* PtPdSe₄ [No. 12], ε_biax = +0.75% in the (100) plane: mTASK DOS within ~0.2 eV of EF 0.266 states/eV per atom
* Au₅Bi [No. 10]: HSE12 (remark: doubtful: it relaxed to a cell whose proportions differ from the given one's by over 8%) DOS within ~0.2 eV of EF 0.263 states/eV per atom
* Ti3Ge [Pm-3m]: DFT-PBEsol DOS within ~0.2 eV of EF 1.290 states/eV per atom, ⟨vF⟩ 2.391 10⁵ m/s, G_Hill 46.96 GPa, VRH Young's modulus 126.2 GPa, second-order elastic constant C11 154.8 GPa, second-order elastic constant C12 124.6 GPa
* erbium monophosphide [No. 225], ε_biax = +3.6% in the (110) plane: DFT-r2SCAN (remark: not the ground state) DOS within ~0.2 eV of EF 1.975 states/eV per atom, ⟨vF⟩ 0.501 10⁵ m/s, spin polarization near the Fermi level -95.53 %, largest single-site spin moment (m_max) 2.866 Bohr magnetons, mean in-plane stress σ∥ (positive = tensile) 6.383 GPa; vs expt.: unstrained ErP (Fm-3m): ordered moment 5.7 μB (powder, for Er, neutron diffraction)
* VPt₃ [No. 194], in the ferromagnetic phase: DFT (LDA) DOS within ~0.2 eV of EF 1.236 states/eV per atom, spin polarization near the Fermi level 6.70 %, largest single-site spin moment (m_max) 0.279 Bohr magnetons; vs expt.: VPt3 (phase not stated): ordered moment 1 μB (for V, 1.7 K, atomically ordered)
* Sr3CaLi2 [P4/mmm]: r2SCAN+D4 DOS within ~0.2 eV of EF 1.000 states/eV per atom
* Co2Ni2Cu3 [Imm2], at 16 GPa: DFT-HSE06 DOS within ~0.2 eV of EF 0.331 states/eV per atom, spin polarization near the Fermi level -32.76 %, largest single-site spin moment (m_max) 2.162 Bohr magnetons
* Au2CdGeS3Te [Cm]: DFT-PBEsol DOS within ~0.2 eV of EF 0.070 states/eV per atom
* NbW₂ [No. 227]: r2SCAN-L DOS within ~0.2 eV of EF 1.101 states/eV per atom
* NbWGe₂Si₂ [No. 12], pressure: 10 GPa: v2-sregTM DOS within ~0.2 eV of EF 0.244 states/eV per atom
* V2Se [P4/nmm], on the lattice of Ta2Se: r2SCAN+D3(BJ) DOS within ~0.2 eV of EF 0.866 states/eV per atom
* NbVBr₆ [No. 225], pressure: 2 GPa: DFT-PBEsol DOS within ~0.2 eV of EF 0.633 states/eV per atom, spin polarization near the Fermi level -23.24 %, largest single-site spin moment (m_max) 2.182 Bohr magnetons
* Mg2ZrN2 [P-3m1], -1% uniaxial strain along [0001]: DFT-PBEsol DOS within ~0.2 eV of EF 0.250 states/eV per atom, strain energy per atom 0.880 meV/atom, uniaxial stress (tension positive) -2.105 GPa
* PtIn₅ (1 1 0) surface [No. 140], 10.5 Å thin film: optPBE-vdW DOS within ~0.2 eV of EF 0.553 states/eV per atom
* Ta₃Cu₂ [No. 139]: DFT-PBEsol DOS within ~0.2 eV of EF 0.568 states/eV per atom, G_Hill 72.26 GPa, VRH Young's modulus 193.2 GPa, second-order elastic constant C11 256.8 GPa, second-order elastic constant C12 183.1 GPa, second-order elastic constant C13 149.2 GPa
* β-MoNi₄ (1 0 1) surface, 8.9 Å thin film: BEEF-vdW DOS within ~0.2 eV of EF 1.055 states/eV per atom
* Ti₂CrRu [No. 225]: r2SCAN+SOC DOS within ~0.2 eV of EF 0.790 states/eV per atom, largest single-site spin moment (m_max) 2.570 Bohr magnetons, largest single-atom μ_orb (magnitude) 0.007 Bohr magnetons
* MnTiSb2 [P-3m1], on the lattice of MnHfSb2: TASK DOS within ~0.2 eV of EF 0.386 states/eV per atom, ⟨vF⟩ 2.909 10⁵ m/s, spin polarization near the Fermi level 59.98 %, largest single-site spin moment (m_max) 4.269 Bohr magnetons
* ZnTaN₂ [No. 141]: DFT-r2SCAN DOS within ~0.2 eV of EF 0.209 states/eV per atom
* HfMoSi₄ [No. 123]: mBEEF DOS within ~0.2 eV of EF 0.262 states/eV per atom
* ScZrRuCo [No. 216], with the lattice vectors of ScZrRuIr: MS-B86bl (remark: doubtful: the cells may be in different spin or electronic states, so their differences needn't come from the stated change) DOS within ~0.2 eV of EF 0.428 states/eV per atom, ⟨vF⟩ 4.898 10⁵ m/s
* Co₂Sn₃ [No. 164], with the lattice vectors of Co₂In₃: DFT-PBEsol DOS within ~0.2 eV of EF 0.499 states/eV per atom
* Ni3GeTe2, sheet: rVV10 DOS within ~0.2 eV of EF 0.634 states/eV per atom
* CaAlSb [I4/mmm]: LAK DOS within ~0.2 eV of EF 0.422 states/eV per atom